Simulation summary

Ti3Pt4 intermetallic (I4/mmm, tetragonal); GAM; calculated energy band gap: 0.0 eV
Zn3Ta2O8 (C2/c); r²SCAN; calculated energy band gap: 4.3 eV; vs measured: band gap 4.5 eV (powder, UV-Vis diffuse reflectance)
Ba2Zn2Al (Immm); GGA-PBEsol; calculated energy band gap: 0.0 eV
silver magnesium manganese chloride Ag2MgMnCl6 (R3, rhombohedral); HSE; calculated energy band gap: 4.4 eV
lithium palladium chloride LiPdCl4 (P-1, triclinic); HSE; calculated energy band gap: 1.9 eV
potassium copper oxide KCuO (I4/mmm, tetragonal); HSE; calculated energy band gap: 2.9 eV
silver bismuth chloride Ag2BiCl6 (P4_2/mnm, tetragonal); HSE; calculated energy band gap: 0.0 eV
ReSiB3As4 (P3m1); HSE; calculated energy band gap: 0.9 eV